Simulation summary

At the r2SCAN+rVV10 level, Ba3O2 in I41md, tetragonal shows a second-order elastic constant C11 of 36.9 GPa, a second-order elastic constant C12 of 5.9 GPa, a second-order elastic constant C13 of 15.2 GPa, a second-order elastic constant C33 of 31.3 GPa, a second-order elastic constant C44 of 6.5 GPa and a second-order elastic constant C66 of 3.1 GPa.
According to PBEsol+DMFT, Co2ReSi in Fm-3m, cubic has a maximum long-time d-shell magnetic moment in the paramagnetic phase of 0.403 μB, an instantaneous d-shell moment (maximum over sites) of 1.431 μB and a quasiparticle mass enhancement of 1.432.
According to rev-vdW-DF2, CdSnSe2 in P63mc, hexagonal has an enthalpy of formation of -0.33 eV atom⁻¹.
At the hybrid DFT (HSE06) level, an aluminum interstitial (Al_i) in amorphous AlO (atomic ratio Al:O = 40:60) (mean over sites) (remark: this method missed its lab check; a learned potential made the glass) shows a +2 → +3 charge transition level above the valence band top, atoms fixed in the relaxed structure of charge state +2 of 1.35 eV, an Ec − E_vert(+2→+3) of 4.11 eV, a +1 → +2 charge transition level above the valence band top, atoms fixed in the relaxed structure of charge state +1 of 1.32 eV and an Ec − E_vert(+1→+2) of 4.15 eV.
According to DFT (r2SCAN), Sn2Co4ScGe4 in I-42m, tetragonal has an ε2^inter(0.5 eV) of 22, an ε2^inter(0.75 eV) of 16, an ε2^inter(1 eV) of 10, an ε2^inter(1.25 eV) of 12, an ε2^inter(1.5 eV) of 21 and an ε2^inter(2 eV) of 24.
At the DFT (LDA) level, V2HfB6 in P6/mmm, hexagonal shows an atomic volume of 8.3 A^3/atom.
According to DFT (r2SCAN), InAlSc in F-43m, cubic has an electrical resistivity at 300 K of 30.7 μΩ cm.
At the hybrid DFT (HSE06) level, In4Ga2P3Sb3 in Pmm2 shows an enthalpy of formation of -0.25 eV atom⁻¹.
According to DFT (r2SCAN), GaRu4Sc5 in P4/mmm, tetragonal has a resistivity × MFP, worst axis of 15.6 ×10⁻¹⁶ Ω m².
According to r2SCAN+rVV10, Li(110) on ReB2(11−20) (rhenium diboride structure) has a work of separation W_sep of 3.04 J/m^2, an interfacial work of adhesion (bounded above by 2γ of the metal) of 1.10 J/m^2, a Young contact angle θY of 0 degrees and an interlayer distance at the interface of 1.67 Å.
At the hybrid DFT (HSE06) level, Al2SrO4 in Ama2, orthorhombic shows an enthalpy of formation of -3.20 eV atom⁻¹. Measurements on Al2SrO4 (SOL-A) find a formation enthalpy of -559.4 kcal/mol (298 K).
According to DFT (r2SCAN), B2 RhMn has an atomic volume of 13.8 A^3/atom. As measured, RhMn (Pm-3m) has a volume of 14.20 Å³/atom (diffraction).